First-principles data

ordered Mg0.5Zn0.5Se in Pmn2_1, #31 | HSE06+BSE | refractive index at λ = 589 nm from the Bethe–Salpeter equation: 2.633
ordered Mg0.75Zn0.25O in C2/m, #12, (010) plane strained biaxially by +1.6%, remaining dimensions unchanged | HSE06+BSE | refractive index at λ = 589 nm from the Bethe–Salpeter equation: 1.930
KRuAlH6 in P312 | G0W0+BSE | refractive index at λ = 589 nm from the Bethe–Salpeter equation: 2.119
Na2ZnSnSe4 in I-42m, at 1 GPa | G0W0+BSE | refractive index at λ = 589 nm from the Bethe–Salpeter equation: 2.824
monoclinic HfO2 in P21/c | HSE06+BSE | refractive index at λ = 589 nm from the Bethe–Salpeter equation: 2.226 [observed: HfO2 (monoclinic, P21/c): refractive index = 2.03 (film, at 550 nm, spectroscopic ellipsometry)]
Ba2ZrPbO6 in C2/m, #12 | HSE06+BSE | refractive index at λ = 589 nm from the Bethe–Salpeter equation: 2.258
GaAl2N3 in I-4m2, +0.8% uniaxial strain along [100] | HSE06+BSE | refractive index at λ = 589 nm from the Bethe–Salpeter equation: 2.290 [observed: GaAl2N3 (alloy, P63mc): refractive index = 2.211 (film, along c, prism coupling at 632.8 nm)]
AlB5N6 in R3, #146 | HSE06+BSE | refractive index at λ = 589 nm from the Bethe–Salpeter equation: 2.099
Mg3Ga2O6 in R3m, #160, (0001) plane strained biaxially by -2.4%, remaining dimensions unchanged | G0W0+BSE | refractive index at λ = 589 nm from the Bethe–Salpeter equation: 1.805